{"formula": "Si4 Ti5", "sg": "Pnma, No. 62", "lab value": "Si4 Ti5 (tetragonal, P41212): density 4.25 g/cm³", "xc": "r2SCAN", "zero-point volume expansion [% of volume]": 0.56, "average atomic volume at room temperature [Å³ per atom]": 15.23, "ρ(300 K) [g/cm³]": 4.26, "static-lattice bulk modulus [GPa]": 149, "bulk modulus at 0 K [GPa]": 146, "bulk modulus at room temperature [GPa]": 144}
{"formula": "Pd2MnSn", "sg": "Fm-3m", "lab value": "volume 16.25 Å³/atom (diffraction)", "xc": "r2SCAN", "zero-point volume expansion [% of volume]": 0.42, "average atomic volume at room temperature [Å³ per atom]": 16.55, "ρ(300 K) [g/cm³]": 9.69, "static-lattice bulk modulus [GPa]": 140, "bulk modulus at 0 K [GPa]": 138, "bulk modulus at room temperature [GPa]": 131}